DFT results

r²SCAN run on LuGa4N5 [I4/m] (remark: without LO-TO splitting) finished: maximum zone-center phonon frequency (no LO-TO splitting) = 686 cm-1
r²SCAN run on TaGe2 [P6222], shear strain of +2.25% between the [0001] and [1-100] directions (remark: without LO-TO splitting) finished: maximum zone-center phonon frequency (no LO-TO splitting) = 250 cm-1
HSE06 run on RbCl2F [P4/mmm], under uniaxial strain of +0.5% in the [100] direction (remark: without LO-TO splitting) finished: maximum zone-center phonon frequency (no LO-TO splitting) = 496 cm-1
r²SCAN+rVV10 run on kyawthuite (BiSbO4) [C2/c] (remark: without LO-TO splitting) finished: maximum zone-center phonon frequency (no LO-TO splitting) = 776 cm-1 [experiment: highest zone-centre phonon 783 cm⁻¹ (powder, Raman)]
PET-MAD-S 1.6 (machine-learned potential) run on ZnCu2Br2I2 [P1] (remark: without LO-TO splitting) finished: maximum zone-center phonon frequency (no LO-TO splitting) = 201 cm-1
LDA run on PdPtGeSi [P4mm] (remark: without LO-TO splitting) finished: maximum zone-center phonon frequency (no LO-TO splitting) = 339 cm-1
PBEsol run on SnGa2MgO6 [R3] (remark: without LO-TO splitting) finished: maximum zone-center phonon frequency (no LO-TO splitting) = 649 cm-1
PBEsol run on HgSO4 [Pmn21] (remark: without LO-TO splitting) finished: maximum zone-center phonon frequency (no LO-TO splitting) = 1110 cm-1
PBEsol run on Sc2AlF9 [P-3m1], -2.4% biaxial strain in the (0001) plane (remark: without LO-TO splitting) finished: maximum zone-center phonon frequency (no LO-TO splitting) = 711 cm-1
r²SCAN run on Mn2TbSi2 [I4/mmm] (remark: without LO-TO splitting) finished: maximum zone-center phonon frequency (no LO-TO splitting) = 385 cm-1
GAM run on CaS3 [Aea2], -0.75% biaxial strain in the (001) plane (remark: without LO-TO splitting) finished: maximum zone-center phonon frequency (no LO-TO splitting) = 541 cm-1
PBEsol run on LaAgK2Cl6 [Fm-3m] (remark: without LO-TO splitting) finished: maximum zone-center phonon frequency (no LO-TO splitting) = 299 cm-1
HSE06 run on GaAlNP [P3m1] (remark: without LO-TO splitting) finished: maximum zone-center phonon frequency (no LO-TO splitting) = 743 cm-1
HSE06 run on KIF2 [P63/mmc], (10-10)-plane biaxial strain: -1.5% (remark: without LO-TO splitting) finished: maximum zone-center phonon frequency (no LO-TO splitting) = 481 cm-1
SevenNet-0 (machine-learned potential) run on ZnCd5S4Se2 [Pmm2] (remark: without LO-TO splitting) finished: maximum zone-center phonon frequency (no LO-TO splitting) = 268 cm-1
PBEsol run on ordered Mg0.25Zn0.75S [Amm2] (remark: without LO-TO splitting) finished: maximum zone-center phonon frequency (no LO-TO splitting) = 386 cm-1
PBEsol run on Zn2PdLiTi8 [I4/mmm] (remark: without LO-TO splitting) finished: maximum zone-center phonon frequency (no LO-TO splitting) = 450 cm-1
r²SCAN run on RhLaSr2O6 [P21/c] (remark: has imaginary modes; without LO-TO splitting) finished: maximum zone-center phonon frequency (no LO-TO splitting) = 689 cm-1
MACE-MPA-0 (machine-learned potential) run on InCoS2 [R-3m] (remark: without LO-TO splitting) finished: maximum zone-center phonon frequency (no LO-TO splitting) = 285 cm-1
SevenNet-l3i5 (machine-learned potential) run on SnBaF4 [P4/mmm] (remark: without LO-TO splitting) finished: maximum zone-center phonon frequency (no LO-TO splitting) = 304 cm-1 [experiment: SnBaF4 (P4/nmm): highest zone-centre phonon 467 cm⁻¹ (powder, Raman at ambient pressure)]
r²SCAN run on Mg4P6N12S [I-43m] (remark: without LO-TO splitting) finished: maximum zone-center phonon frequency (no LO-TO splitting) = 1166 cm-1
r²SCAN run on Ca2Si5N8 [Cc] (remark: without LO-TO splitting) finished: maximum zone-center phonon frequency (no LO-TO splitting) = 1107 cm-1
PET-OMat-S (machine-learned potential) run on Pb2Hg4SSe5 [P3m1] (remark: without LO-TO splitting) finished: maximum zone-center phonon frequency (no LO-TO splitting) = 184 cm-1
r²SCAN run on Tl2Te [P-3m1] (remark: without LO-TO splitting) finished: maximum zone-center phonon frequency (no LO-TO splitting) = 76 cm-1